Computed values

When Y4Al4O11 [P1] is calculated with DFT (r2SCAN) (remark: signs depend on the cell's orientation), the second-harmonic coefficient (d11) is -1.71 pm/V, the second-harmonic coefficient (d23) is -1.24 pm/V, the second-harmonic coefficient (d13) is -0.67 pm/V and the second-harmonic coefficient (d31) is 0.33 pm/V. We ran DFT (r2SCAN) on Y6RuSn2 [P-62m] and found that its resistivity times mean free path along worst axis is 75.4 ×10⁻¹⁶ Ω m² and its spin polarisation of current is 4 %. When Zr(SeO3)2 [P2_1/c] is calculated with DFT (r2SCAN), the mean Bader basin volume (Zr) is 10.2 Å³, the mean Bader basin volume (Se) is 16.5 Å³ and the mean Bader basin volume (O) is 16.7 Å³. We ran r2SCAN+rVV10 with HSE06 band edges on interstitial Mo in WMoSe4 [P-6m2] (remark: further charges may be stable) and found that its transition level above valence band (+1/0) is 1.13 eV and its transition level below conduction band (+1/0) is 0.29 eV. When La4Ag2Au3 [C2/m] is calculated with DFT (r2SCAN), the colour CIELAB (L*) is 81, the colour CIELAB (a*) is 2, the colour CIELAB (b*) is 10 and the colour CIELAB (C*) is 10. We ran DFT (r2SCAN) on NaRhF6 [R-3] (+1% biaxial strain in the (0001) plane, other dimensions held) and found that its computed band gap is 0.00 eV. We ran DFT (LDA) on cubic SrRuO3 and found that its net magnetic moment is 0.23 μB/atom. Measurements on SrRuO3 (Pnma) find a saturation moment per atom of 0.32 μB. We ran r2SCAN+rVV10 on K2CdBr4 [P2_1] and found that its distance to the next valence band is 0.00 eV. When Tl2MnBr4Cl [P4/mmm] is calculated with r2SCAN+U+rVV10, the interband ε2 (0.5 eV) is 0.10, the interband ε2 (0.75 eV) is 0.84, the interband ε2 (1 eV) is 4.1, the interband ε2 (1.25 eV) is 4.3, the interband ε2 (1.5 eV) is 1.2 and the interband ε2 (2 eV) is 0.40. We ran r2SCAN+rVV10 on Cs6HCl2F3 [C2/m] and found that its volume is 31.8 Å³/atom. When La6MgGa [I4/mmm] is calculated with DFT (r2SCAN), the volume is 33.8 Å³/atom. When CaMgBiH [P4/nmm] is calculated with DFT (r2SCAN) (remark: without LO-TO splitting), the highest zone-center phonon frequency is 775 cm-1. We ran hybrid DFT (HSE06) on a substitutional calcium impurity at the silicon site in 4H-SiC (crystallographic site 2a located at 0, 0, 0) and found that its emission width at 300 K (hole capture at charge -2) is 0.41 eV. When MgSO4 [Pnma] is calculated with DFT (r2SCAN), the elastic constant (C11) is 190 GPa, the elastic constant (C12) is 47.0 GPa, the elastic constant (C13) is 65.4 GPa, the elastic constant (C22) is 113 GPa, the elastic constant (C23) is 31.1 GPa and the elastic constant (C33) is 132 GPa. When Y5Pd2Ag [I4/mcm] is calculated with DFT (r2SCAN), the plasma frequency is 2.01 eV, the rms Fermi velocity is 2.16 ×10⁵ m/s, the resistivity times mean free path is 28.9 ×10⁻¹⁶ Ω m², the lowest plasma frequency is 1.91 eV, the highest plasma frequency is 2.19 eV and the resistivity times mean free path along best axis is 25.8 ×10⁻¹⁶ Ω m². We ran an optimally tuned hybrid with spin-orbit coupling on RbCuHfS3 [Cmcm] and found that its computed band gap is 2.10 eV. When it is measured, the band gap is 1.7 eV (powder, diffuse reflectance). When Ba5Hf4S13 [I4/mmm] is calculated with HSE06 with spin–orbit coupling, the undoped conductivity over relaxation time (900 K) is 0.0027 ×10¹⁸ per Ω m s. When the (010) surface of CsAuClF2 [C2/m] (9.8 Å film) is calculated with WC (remark: doubtful: it includes the strain energy of another functional's geometry), the surface energy is 0.21 J/m2. When the (10-10) surface of LaMn3Ge2 [P63/mmc] (10.5 Å film) is calculated with DFT (r2SCAN) (remark: doubtful: the cell isn't fully relaxed), the work function is 4.18 eV. We ran HSE06 with spin–orbit coupling on n-type carriers in CuScS2 [P3m1] and found that its Seebeck coefficient at 600 K (doping 1e+18 per cm³) is -689 μV/K, its Seebeck coefficient at 600 K (doping 1e+19 per cm³) is -492 μV/K, its Seebeck coefficient at 600 K (doping 1e+20 per cm³) is -297 μV/K and its Seebeck coefficient at 600 K (doping 1e+21 per cm³) is -132 μV/K. When V3S4 [C2/m] is calculated with DFT (r2SCAN), the sunlight absorbed by an opaque piece is 64 %, the daylight through a 10 nm film is 46 %, the width of hyperbolic range is 0.00 eV and the mean interband ε2 from 800 to 2500 nm is 8.5. We ran r2SCAN+U on SrNi3Ti4O12 [Im-3] and found that its site moments (Ni) is 1.67 μB and its site moments (O) is 0.04 μB. We ran G₀W₀@r2SCAN on Mo3Pd4 [R-3] (start: r²SCAN) and found that its lifetime of electrons at 2 eV by G0W0 is 5.4 fs, its inelastic mean free path of electrons at 2 eV by G0W0 is 1.0 nm, its lifetime of holes at 2 eV by G0W0 is 4.8 fs, its inelastic mean free path of holes at 2 eV by G0W0 is 0.7 nm and its inelastic mean free path of electrons at 5 eV by G0W0 is 1.1 nm. When FeNi [Pnma] is calculated with DFT (r2SCAN), the magnetisation is 1.86 T and the spin polarisation at Fermi level is -63 %. Experimentally, FeNi (Fm-3m) has a saturation magnetisation of 1.6 T (300 K, saturation flux density, quasi-static).